Computed values

Formula & Symmetry & System & observed & Method & Result \\
\hline
Ra$_{2}$SnO$_{4}$ & #139 & - & - & r2SCAN meta-GGA & energy above hull 0.0 meV/atom; cohesive energy 5.00 eV/atom; density 8.63 g/cm³; formation energy with spin-orbit coupling -2.489 eV/atom \\
Y$_{4}$CoTe & #62 & - & - & r2SCAN meta-GGA & shear modulus 29.5 GPa; Young's modulus 75.1 GPa; Poisson ratio 0.27; density 5.71 g/cm³; hydrostatic bulk modulus 54.3 GPa; universal anisotropy index 0.53 \\
Zr$_{5}$CSb$_{3}$ & #193 & - & - & r2SCAN meta-GGA & mean on site force constant (Zr) 156 N/m; mean on site force constant (C) 146 N/m; mean on site force constant (Sb) 157 N/m \\
Ni$_{3}$Ge & #194 & uniaxial strain ε = +1.2% along [1-100] & - & PET-OMat-S (machine-learned potential) & energy relative to the unstrained cell 1.042 meV/atom; uniaxial stress, positive in tension 2.452 GPa \\
CaMgNi$_{2}$In$_{4}$ & #38 & (010) slab, 8.4 Å thick film & - & HSE06 hybrid DFT & density of states within about 0.2 eV of the Fermi level 0.425 states/eV per atom \\
scheelite-type potassium pertechnetate & #88 & Cl-on-O substitution (ClO), at the chemical potential limit most favorable to the defect & - & r²SCAN with HSE06 band edges & formation energy with Fermi level at valence band top (charge +1) -1.12 eV; formation energy with Fermi level at valence band top (charge 0) 1.71 eV; formation energy with Fermi level at valence band top (charge -1) 6.11 eV \\
δ-molybdenum mononitride & #186 & - & volume 10.01 Å³/atom (diffraction) & HSE12s+SOC & volume 9.7 Å³ per atom \\
Sr2Fe2O5 & Ima2 & - & - & r²SCAN+U & mean Bader charge (Sr) 1.60 e; mean Bader charge (Fe) 1.80 e; mean Bader charge (O) -1.36 e \\